compound  space group  case  functional  remark  result  experiment
Sr2Ir3O9  I23  -  DFT (r2SCAN)  metallic, and in good metals electrons carry most of the heat  B/G ratio 1.67; vl 4.88 km s⁻¹; speed of sound (transverse waves) 2.81 km s⁻¹; mean sound velocity vm 3.12 km s⁻¹; T_Debye 388 K; glass limit of κ_lat 1.0 W/mK  -
hcp Ru  P6_3/mmc  -  DFT (r2SCAN)  -  S11 + S12 at 0 K 1.43 1/TPa; 0 K compliance matrix element S13 -0.38 1/TPa; 0 K compliance matrix element S33 1.67 1/TPa  -
LaYSiO5  Pc  indium substituting for silicon (site 1 of 2), sublattice concentration 1/4  DFT-PBEsol  -  substitutional energy 7.29 eV  -
YScNb3C4  Cm  -1.2% (001) biaxial strain  hybrid DFT (HSE06)  -  density of states within about 0.2 eV of the Fermi energy 0.244 states/eV per atom; strain energy 5.791 meV per atom; average in-plane stress (tensile positive) -5.849 GPa  -
Zr4Mo7Ge6  Im-3m  cell parameters taken from Zr4Co7Ge6  DFT-PBEsol  -  density of states within about 0.4 eV of the Fermi energy 0.725 states/eV per atom  -
benitoite-type BaTiSi3O9(0001)/cubic cesium auride (110)  -  -  r²SCAN+rVV10 with HSE06 band edges  -  valence band lineup (BaTiSi3O9 measured from CsAu) -3.89 eV; conduction band lineup (BaTiSi3O9 measured from CsAu) 0.11 eV  -
CuIrO2  R-3m  -  the RPA on formation and cohesion (on r²SCAN's orbitals)  -  compound formation energy from RPA total energies -0.57 eV/atom; cohesive energy in the random-phase approximation 4.42 eV/atom  -
CdI2-type VI2  -  -  r²SCAN+U+rVV10  -  Vzz(V) 0.22 ×10²¹ V/m²; asymmetry parameter of the electric field gradient at V 0.69; magnitude of the V quadrupole coupling constant 0.277 MHz; V NQR frequency ν_NQR (highest line) 0.056 MHz; Vzz(I) -6.54 ×10²¹ V/m²; asymmetry parameter of the electric field gradient at I 0.04  -
Ca2MnGaS5  Cmc2_1  temperature: 600 K  DFT (r2SCAN)  -  size of cubic forces relative to harmonic forces in per cent for classical thermal motion 27; four-phonon share of heat-carrying phonon scattering in per cent 13; coherence contribution to lattice thermal conductivity in percent 25  -
B20 RuGe  P213  -0.5% uniaxial strain along [110]  hybrid DFT (HSE06)  -  calculated E_gap 0.62 eV  unstrained RuGe (B20 cubic, P213): band gap 0.15 eV (ceramic, electrical resistivity)
Al2BiP  I-42d  temperature: 600 K  r²SCAN+rVV10  -  size of cubic forces relative to harmonic forces in per cent for classical thermal motion 24; four-phonon share of heat-carrying phonon scattering in per cent 17; coherence contribution to lattice thermal conductivity in percent 1  -
ScPt2Zn  I4/mmm  -2.25% [100] uniaxial strain  SCAN+rVV10  -  density of states within about 0.2 eV of the Fermi energy 0.283 states/eV per atom; average Fermi velocity 8.011 10⁵ m/s; strain energy 3.884 meV per atom; σ (uniaxial, tension positive) -3.271 GPa  -
inverse Heusler Fe2NiGa  -  -  DFT (r2SCAN)  -  closest Fe–Fe contact distance 2.48 angstrom; Fe–Ga nearest-neighbor distance 2.48 angstrom; Fe–Ni nearest-neighbor distance 2.48 angstrom  -
Cu2PSe3  Imm2  -  DFT (r2SCAN)  -  occupation n_3d per Cu atom 9.8; DOS-weighted average of E − EF over occupied Cu 3d states -1.98 eV; occupation n_3p per P atom 3.0; occupation n_4p per Se atom 4.5; DOS-weighted average of E − EF over occupied Se 4p states -3.93 eV  -
Sr2RuIrIn4  Amm2  -  DFT (r2SCAN)  -  electronic density of states at the Fermi level N(EF) 0.56 per eV per atom  -
Zr3Os  I-42m  -  DFT (r2SCAN)  -  cell volume per atom 20.8 Å³ per atom  -
SrBi6O4(PO4)4  P-1  O vacancy, site 2i at 0.32 0.91 0.9  r²SCAN with HSE06 band edges  further charges may be stable  transition level (0/2+) above Ev 2.65 eV; transition level (0/2+) below Ec 2.28 eV  -
Mn3WO6  R-3  -  r²SCAN+U+rVV10  -  wavenumber of the softest optical phonon 75 cm^-1  -
Pb2Cd2SSe3  Pm  -  rev-vdW-DF2  -  softest optical mode frequency at q = 0 (negative if unstable) 33.40 cm^-1  -
glassy iron-cobalt-molybdenum-zirconium (48 at.% Fe, 29 at.% Co, 13 at.% Mo and 10 at.% Zr)  -  -  DFT (r2SCAN)  a learned potential made the glass  density 8.244 g/cm^3; CN_avg 12.6; mean bond length ⟨d⟩ 2.662 angstrom; formation energy E_f 0.125 eV/atom  -
Na2SbAsSe4  P1  -  r²SCAN+rVV10  -  bulk modulus 20 GPa  -
Ce2Pt7Si4  Pnma  -  DFT (r2SCAN)  -  Pt–Si nearest-neighbor distance 2.34 angstrom; Ce–Si nearest-neighbor distance 3.08 angstrom; Ce–Pt nearest-neighbor distance 3.09 angstrom  -
Sc5Ti3N8  R-3m  -  DFT (r2SCAN)  -  mean linear CTE at 300 K 7.6 10⁻⁶/K; mean coefficient of linear thermal expansion from 300 to 1000 K 9.2 10⁻⁶/K; mean linear CTE at 300 K (full QHA) 7.9 10⁻⁶/K; electronic component αe of the coefficient of thermal expansion 0.1 10⁻⁶/K; thermodynamic Gruneisen parameter (300 K) 1.82; thermal pressure slope αV·KT at 300 K 5.4 MPa/K  -
C18H22N2O6  C2  -  r²SCAN+rVV10  -  average Bader charge of C 0.46 e; average Bader charge of H 0.06 e; average Bader charge of O -1.20 e; average Bader charge of N -1.24 e  -
NaCa2InCl6  R3  -  DFT-PBEsol  -  electron band mass 0.85 m_e  -
Bi2TeI  R-3m  -  r²SCAN + spin-orbit coupling  The undoped crystal's own electrons and holes change the coefficient by 10 μV/K or more up to 10²⁰ per cm³ at 300 K, up to 10²⁰ at 600 K and up to 10²¹ at 900 K, and the second set's often at heavier doping and lower temperature too. Those values, of which some even have their sign reversed, hang on the overlap, and on giving electrons and holes the same relaxation time. r2SCAN can close a real gap. HSE06 gives these bands no gap  undoped Seebeck coefficient at 600 K -5 μV K⁻¹  -
Cs3Au3Bi2  P2_1/m  -  DFT (r2SCAN)  -  density 7.01 g/cm^3; signed distance to the hull of all other phases (positive above) -25 meV per atom; cohesive energy per atom 2.58 eV/atom  -
2H-AgCoO2  P6_3/mmc  mobile holes (h⁺)  r²SCAN+U + spin-orbit coupling  -  thermopower at 300 K for a doping level of 1e+18 cm⁻³ 826 μV K⁻¹; thermopower at 300 K for a doping level of 1e+19 cm⁻³ 628 μV K⁻¹; thermopower at 300 K for a doping level of 1e+20 cm⁻³ 430 μV K⁻¹; thermopower at 300 K for a doping level of 1e+21 cm⁻³ 231 μV K⁻¹  -
Ba3Sc2O5Br2  I4/mmm  -  r²SCAN+rVV10  -  energy above the hull (EAH) 0.0 meV per atom; cohesive energy per atom 6.01 eV/atom; density 5.43 g/cm^3  -
V9O22  P1  -  r²SCAN+U  -  calculated E_gap 0.61 eV  -
Pt5S3Se5Te2  P3m1  -  rev-vdW-DF2  -  density of states within about 0.4 eV of the Fermi energy 0.257 states/eV per atom  -
TlBaBi2Nb3O12  R32  -  DFT (r2SCAN)  -  bulk modulus 48 GPa  -